Computed values

Compound, Space group, System, Theory, Remark, Result, experimental value
CrF3 (chromium(III) fluoride), "R-3c, rhombohedral", -, MS2, -, unit-cell edge length a 4.996 angstrom; unit-cell edge length c 13.245 angstrom, "a = 4.986, c = 13.214 Å (time-of-flight neutron powder diffraction)"
Ag(O2)F, C2221, -, DFT-r2SCAN, -, mean Ag on-site force constant 84 N/m; mean O on-site force constant 319 N/m; mean F on-site force constant 60 N/m, -
Y2AsSe, "R-3m, rhombohedral", -, DFT-r2SCAN, -, magnetic moment per atom 0.00 Bohr magnetons per atom, -
"Ba0.5Sr0.5HfO3/lanthanum yttrium oxide interface, pseudomorphic on LaYO3(001)", -, -, a dielectric-dependent hybrid+SOC, -, band offset VBM(Ba0.5Sr0.5HfO3) − VBM(LaYO3) -0.225 eV; calculated bandgap of Ba0.5Sr0.5HfO3 5.843 eV; calculated bandgap of LaYO3 6.857 eV, -
1T'-tantalum ditelluride, -, "Ta-site Ti (site 1 of 2), substitution level 1/9", TM, doubtful: it includes the strain energy of another functional's geometry, ΔE_sub -0.66 eV, -
BaCoO2, "I-42d, tetragonal", -, DFT-r2SCAN, -, maximum altermagnetic spin splitting 0.02 eV; mean altermagnetic band splitting 0.003 eV; energy gain of the most stable altermagnetic configuration over the lowest non-altermagnetic one 6.5 meV per magnetic atom, -
CsLiNpBr5, "C2/c, monoclinic", -, r²SCAN+U, -, max. atomic-sphere spin moment m_s 3.78 μ_B; avg. spin splitting (VBM − 1 eV to VBM) 0.013 eV; average spin splitting within 1 eV above the conduction band minimum 0.009 eV; energy of the lowest competing magnetic order relative to the lowest altermagnetic order 0.0 meV per magnetic atom, -
ScAgAu4, "C2/m, monoclinic", -, DFT-r2SCAN, -, mean net atomic charge of Sc from Bader analysis 1.73 e; mean net atomic charge of Ag from Bader analysis 0.19 e; mean net atomic charge of Au from Bader analysis -0.48 e, -
PbTi3O7, P21/m, Bi on Pb's site, r²SCAN with HSE06 band edges, further charges may be stable, unpaired-spin count for q = +1 0.00; unpaired-spin count for q = 0 1, -
La2SrSnO6, "R-3, rhombohedral", -, DFT (LDA), -, orientationally averaged effective hole mass (harmonic average) 1.154 m_0; shear modulus (VRH average) 48.92 GPa; polycrystalline Young's modulus (Hill) 126.8 GPa; elastic stiffness c11 221.4 GPa; elastic stiffness c12 102.9 GPa, -
TiMnIr2, P4/mmm, -, DFT-r2SCAN, -, mean net atomic charge of Ti from Bader analysis 1.59 e; mean net atomic charge of Mn from Bader analysis 0.84 e; mean net atomic charge of Ir from Bader analysis -1.22 e, -
SnAs4Te7, "P-3m1, trigonal", -, HSE06+SOC, -, ratio of electrical conductivity to relaxation time at 300 K without doping 0.16 ×10¹⁸ per Ω m s; ratio of electrical conductivity to relaxation time at 600 K without doping 1.4 ×10¹⁸ per Ω m s; ratio of electrical conductivity to relaxation time at 900 K without doping 3.3 ×10¹⁸ per Ω m s, -
Cs2SeI4, I4/mmm, +1.5% biaxial strain in the (001) plane, DFT-PBEsol, -, lowest zone-center optical phonon frequency (negative if imaginary) 15.23 cm^-1; average high-frequency dielectric constant 3.906; zero-frequency electronic refractive index (directional average) 1.976, -
C10H12Cl4MnN2, P-1, -, r²SCAN+rVV10, -, calculated minimum direct band gap 2.27 eV, -
Mo2As3P, "Cm, monoclinic", -, DFT-PBEsol, -, magnetic moment per atom 0.00 Bohr magnetons per atom, -
Ag2MgF8, "P2_1/c, monoclinic", -, r²SCAN+SOC, -, VB spin splitting 0.00 meV; k-linear spin-splitting coefficient of the valence band 0.00 eV Å; conduction-band spin splitting 0.00 meV; coefficient α of the linear-in-k spin splitting in the conduction band 0.00 eV Å, -
Sr2Ca2Pd15, "R-3m, rhombohedral", -, DFT-r2SCAN, -, unscreened plasma frequency 2.87 eV; RMS Fermi velocity 2.47 ×10⁵ m/s; ρ_0λ product 17.6 ×10⁻¹⁶ Ω m²; lowest plasma frequency ω_p 2.72 eV; ħω_p (max) 3.16 eV; ρ × λ (best axis) 14.9 ×10⁻¹⁶ Ω m², -
B1 aluminum nitride, -, -, DFT-r2SCAN, -, magnetic moment per atom 0.00 Bohr magnetons per atom, -
KNaMoO2F4, "P4/nmm, tetragonal", -, r²SCAN+SOC, "The holes are so heavy that they may hop rather than move in bands, which the calculation assumes", intrinsic carrier density at 900 K 1.4e+16 per cm³, -
TiMoN(110) slab, "I4_1md, tetragonal", film thickness 4.4 Å, DFT-PBEsol, -, vacuum work function 3.71 eV, -
CaScZn17, R3m, -, DFT-r2SCAN, -, average QTAIM atomic volume of Ca 13.6 Å^3; average QTAIM atomic volume of Sc 13.1 Å^3; average QTAIM atomic volume of Zn 15.6 Å^3, -
Sr2Ir2CuSi3, "Amm2, orthorhombic", -, DFT-PBEsol, -, Debye temperature from elastic constants 354.2 K, -
La2ZnS4, "Pnma, orthorhombic", temp. 300 K, r²SCAN+rVV10, -, a-axis phonon thermal conductivity κ_ph 1.6 W m⁻¹ K⁻¹; κ_ph ∥ b 2.7 W m⁻¹ K⁻¹; c-axis lattice thermal conductivity 2.3 W m⁻¹ K⁻¹, -
TiV5Ru6, "Immm, orthorhombic", -, DFT-r2SCAN, -, logarithmic volume derivative of the magnetic moment 3.47; bulk modulus B 247 GPa, -
FeCo (110) deposited on zinc selenide (110), -, -, r²SCAN+rVV10, this method failed a lab check: work of separation, work of separation per unit area 1.77 J m-2, -
"In0.8125Ga0.1875As0.625P0.375/In0.6875Ga0.3125As0.5P0.5 interface, pseudomorphic on InP(001)", -, -, HSE06+SOC, -, band offset CBM(In0.6875Ga0.3125As0.5P0.5) − CBM(In0.8125Ga0.1875As0.625P0.375) 0.0830 eV; band offset VBM(In0.8125Ga0.1875As0.625P0.375) − VBM(In0.6875Ga0.3125As0.5P0.5) 0.0665 eV; calculated bandgap of In0.8125Ga0.1875As0.625P0.375 0.796 eV; calculated bandgap of In0.6875Ga0.3125As0.5P0.5 0.945 eV, -
MgS, F-43m, -, DFT-r2SCAN, -, one-dimensional r.m.s. amplitude of vibration of magnesium atoms at 298 K 0.112 angstrom; one-dimensional r.m.s. amplitude of vibration of sulfur atoms at 298 K 0.105 angstrom, -
Zn2GeSiP4, "I-4, tetragonal", -, r²SCAN shifted to the HSE06 gap, -, calculated absorption threshold measured from the band-gap energy 0.77 eV; lowest photon energy with direct absorption coefficient α_dir ≥ 10 μm⁻¹ 3.01 eV; direct-transition absorption coefficient α(589 nm) 0.016 per μm; ideal solar cell efficiency for a 0.5 μm thick absorber with direct absorption only 9.1 %, -
Ag2SnSiS4, "Pmn2_1, orthorhombic", -, DFT-r2SCAN, -, E_f -0.47 eV/atom, -
Ca2PaH8, Immm, -, DFT-HSE06, -, calculated band-gap energy 0.81 eV, -
Rb2Pt(IO3)6, "R-3, rhombohedral", -, DFT-r2SCAN, -, splitting of the top two valence bands 0.00 eV, -
Na2LiInI4, "Cmcm, orthorhombic", -, r²SCAN+rVV10, -, zz component of the Na electric-field-gradient tensor in its principal axis system 0.21 ×10²¹ V/m²; asymmetry parameter η of the Na EFG tensor 0.39; magnitude of e²qQ/h at the Na site 0.521 MHz; Na NQR frequency ν_NQR (highest line) 0.267 MHz; zz component of the Li electric-field-gradient tensor in its principal axis system 0.00 ×10²¹ V/m²; zz component of the In electric-field-gradient tensor in its principal axis system -1.85 ×10²¹ V/m², -